r²SCAN run on Cs4Se14Ta7 in P63/m, hexagonal finished: bulk elastic modulus = 42 GPa
r²SCAN run on half-Heusler MnPdTe finished: bulk elastic modulus = 90 GPa
r2SCAN+rVV10 run on Mn2Se6Ti in C2/m, monoclinic finished: bulk elastic modulus = 33 GPa
r²SCAN run on HgFe(SCN)4 in I-4 finished: bulk elastic modulus = 8 GPa
r²SCAN run on NaO12P3Zr2 in R-3c, rhombohedral finished: bulk elastic modulus = 94 GPa
r²SCAN run on HfWN2 in P4/mmm, no spin finished: bulk elastic modulus = 323 GPa
r2SCAN+U run on Cs3MnO4 in Pnma, orthorhombic finished: bulk elastic modulus = 30 GPa
GGA-PBEsol run on AlInS3 in P63/mmc, hexagonal finished: bulk elastic modulus = 85 GPa
r2SCAN+U run on MgMnO6Te in P312, trigonal finished: bulk elastic modulus = 135 GPa
MACE-MPA-0 (machine-learned potential) run on CNNb2V2 in P3m1, trigonal finished: bulk elastic modulus = 250 GPa
r²SCAN run on Y2Rh3In in P-3m1 finished: bulk elastic modulus = 131 GPa
r2SCAN+U run on ordered CrSn0.5Ge0.5O4 in C2/m, monoclinic finished: bulk elastic modulus = 221 GPa
r2SCAN+U run on F6NiSrZn in P-31c, trigonal finished: bulk elastic modulus = 77 GPa
r2SCAN+rVV10 run on AgCl6Cs2In double perovskite in Fm-3m, cubic finished: bulk elastic modulus = 34 GPa
r²SCAN run on B4MnTi3 in Pm, monoclinic, no spin finished: bulk elastic modulus = 235 GPa
DFT-LDA run on RbKTl2Cl4 in P2/m finished: bulk elastic modulus = 26 GPa
r2SCAN+U run on Fe3Mg3O16P4 in P1, triclinic finished: bulk elastic modulus = 79 GPa
MACE-MPA-0 (machine-learned potential) run on Ba2Ca2OP2 in I4/mmm, tetragonal finished: bulk elastic modulus = 45 GPa
N12 run on RhSn2 in Fm-3m finished: bulk elastic modulus = 110 GPa
r2SCAN+rVV10 run on Ba3SbO in Pm-3m finished: bulk elastic modulus = 46 GPa
r2SCAN+rVV10 run on KBiS2 in R-3m finished: bulk elastic modulus = 45 GPa
r²SCAN run on Mg5Rh6Zn in Immm, orthorhombic finished: bulk elastic modulus = 136 GPa
PET-OMat-S (machine-learned potential) run on ordered SrAuGe0.5Si0.5 in P4mm, tetragonal finished: bulk elastic modulus = 43 GPa
revTPSS run on rocksalt NTb finished: bulk elastic modulus = 166 GPa [expt.: bulk modulus = 176 GPa (high-pressure X-ray powder diffraction to 43 GPa)]
PET-MAD-S 1.6 (machine-learned potential) run on Ti3Cu2Ga in P4/mmm finished: bulk elastic modulus = 120 GPa
r²SCAN run on Si3Ta4V in I4/mcm, tetragonal finished: bulk elastic modulus = 225 GPa
r²SCAN run on CuPdTa3 in I4mm, tetragonal finished: bulk elastic modulus = 207 GPa
GGA-PBEsol run on AsBaGeRh2 in I4mm, tetragonal finished: bulk elastic modulus = 79 GPa
r²SCAN run on Ca2Li2O7Si2 in P6122, hexagonal finished: bulk elastic modulus = 90 GPa
r²SCAN run on Ba2YCu2InO7 in P4/mmm finished: bulk elastic modulus = 116 GPa
r²SCAN run on Sc2Rh5GeB2 in P4/mbm finished: bulk elastic modulus = 217 GPa
r²SCAN run on Fe3MoTi4 in P4/mmm, tetragonal finished: bulk elastic modulus = 197 GPa